Computed values

| crystal | space group | method | transverse acoustic velocity vT in polycrystalline form [km/s] | Debye temperature from elastic constants [K] | lab value |
|---|---|---|---|---|---|
| Cd2Al | #71 | PBEsol | 1.406 | 174.8 | - |
| Li2CdSiSe2STe | Cm | PBEsol | 1.898 | 220.1 | - |
| B2 cobalt monoaluminide | #221 | PBEsol | 4.462 | 657.0 | Debye temperature = 630 K (calorimetric, adiabatic low-temperature calorimetry) |
| Y3AgAuIn | #139 | SevenNet-0 (machine-learned potential) | 1.238 | 143.3 | - |
| CrMoRu | #74 | MACE-MPA-0 (machine-learned potential) | 3.119 | 435.6 | - |
| Pt2CoPdNi4Si4 | #107 | PET-OMat-S (machine-learned potential) | 2.610 | 376.3 | - |
| CdHg3Se2STe | #8 | PET-MAD-S 1.6 (machine-learned potential) | 1.329 | 143.7 | - |
| HgMgZn2Te4 | #6 | r2SCAN | 1.794 | 189.6 | - |